## zinc-blende aluminium arsenide
evGW0 results
calculated band gap: 2.51 eV
experimental value: band gap 2.17 eV (300 K)

## Eu2(SO4)3 (R-3c)
DFT (r2SCAN) results
mean Bader basin volume (Eu): 15.8 Å³
mean Bader basin volume (S): 3.5 Å³
mean Bader basin volume (O): 17.9 Å³

## NbIrSn (F-43m)
HSE06 + SOC results
undoped conductivity over relaxation time (900 K): 0.0087 ×10¹⁸ per Ω m s

## SrAgBi (#194)
r2SCAN+rVV10 results
states at the Fermi level: 0.010 per eV per atom

## CuAu$_{2}$Zn$_{8}$ (#12)
DFT (r2SCAN) results
electrons per atom (filled shells, Cu 3d): 9.8
band centre from the Fermi level (filled shells, Cu 3d): -3.45 eV
electrons per atom (filled shells, Au 5d): 9.8
band centre from the Fermi level (filled shells, Au 5d): -5.28 eV
electrons per atom (filled shells, Zn 3d): 10
band centre from the Fermi level (filled shells, Zn 3d): -7.75 eV

## MoZn (#38)
r2SCAN+rVV10, with faces that a learned potential relaxed and DFT didn't results
formation energy of a 5 nm particle, from slabs that a learned potential relaxed and DFT didn't: 0.281 eV per atom

## Au2CuSn (R3m)
TM results
density of states within about 0.2 eV of the Fermi level: 0.348 states/eV per atom
mean Fermi velocity: 9.625 10⁵ m/s

## Cs$_{5}$NiAs$_{2}$ (#63)
hybrid DFT (HSE06) results
calculated least direct gap: 0.93 eV

## Li$_{2}$Ti$_{2}$CoIrSi$_{2}$ (#115)
r2SCAN shifted to the HSE06 gap results
refractive index at long wavelengths: 4.08
electronic permittivity: 16.7
refractive index at 589 nm: 5.52
birefringence at long wavelengths: 0.026
birefringence at 589 nm: 0.050
onset of direct absorption at 1 per μm: 2.03 eV

## ScAlGe (I4/mmm), (001) surface, 13.7 Å film
hybrid DFT (HSE06) results
calculated band gap: 0.00 eV

## LiAlCr$_{4}$S$_{8}$ (100) surface (#216)
DFT (r2SCAN) results
remark: may be polar
surface energy: 0.69 J/m²

## C15 Laves phase CeRh$_{2}$
DFT (r2SCAN) results
states at the Fermi level: 1.24 per eV per atom

## RbCdSnCl5 (C2/c)
r2SCAN+rVV10 results
energy above hull: 90 meV/atom
cohesive energy: 3.04 eV/atom
density: 3.21 g/cm³
formation energy with spin-orbit coupling: -1.509 eV/atom

## PdAlIrO$_{6}$ (#163)
DFT (r2SCAN) results
electrons per atom (filled shells, Pd 4d): 8.0
band centre from the Fermi level (filled shells, Pd 4d): -3.98 eV
electrons per atom (filled shells, Al 3p): 0.6
band centre from the Fermi level (filled shells, Al 3p): -5.48 eV
electrons per atom (filled shells, Ir 5d): 6.3
band centre from the Fermi level (filled shells, Ir 5d): -4.63 eV

## NaAlSi (#129)
DFT (r2SCAN) results
permittivity at 633 nm (ε1): 17
permittivity at 633 nm (ε2): 3.0

## BaHN (Pnma)
r2SCAN+D3(BJ) results
lowest optical phonon at the zone centre (negative if imaginary): 47.86 cm⁻¹
mean electronic relative permittivity: 4.517
long-wavelength refractive index (mean over directions): 2.125

## ZrTiMoO$_{6}$ (#7)
r2SCAN+U results
mean spins with what they induce (Mo): 2 μB

## orthorhombic perovskite lanthanum gallium oxide
optB88-vdW results
calculated band gap: 3.59 eV
experimental value: band gap 4.4 eV

## MnAuPaO$_{6}$ (#102)
r2SCAN+U results
net magnetic moment: 0.00 μB per atom

## RbCu$_{2}$VS$_{4}$ (#40), copper vacancy, site 4a at 0 0 0.26, in the growth that favours it most
r2SCAN with HSE06 band edges results
formation energy with Fermi level at valence band top (charge 0): 1.20 eV
formation energy with Fermi level at valence band top (charge -1): 1.31 eV

## Fe$_{2}$CoPd$_{8}$ (#12)
DFT (PBEsol) results
density: 11.20 g/cm³
mean distance to the nearest neighbour: 2.617 Å
lattice constant a: 13.74 Å
lattice constant b: 3.814 Å
lattice constant c: 5.972 Å
β of the conventional cell: 104.6 °

## TiTa$_{6}$Ru$_{2}$ (#12)
DFT (r2SCAN) results
elastic constant (C11): 327 GPa
elastic constant (C12): 164 GPa
elastic constant (C13): 152 GPa
elastic constant (C22): 352 GPa
elastic constant (C23): 162 GPa
elastic constant (C33): 350 GPa

## Cu$_{6}$SnWSe$_{8}$ (#216)
DFT (r2SCAN) results
formation energy: -0.37 eV per atom

## CsLi$_{2}$SbI$_{6}$ (#148)
r2SCAN+rVV10 results
volume: 43.8 Å³ per atom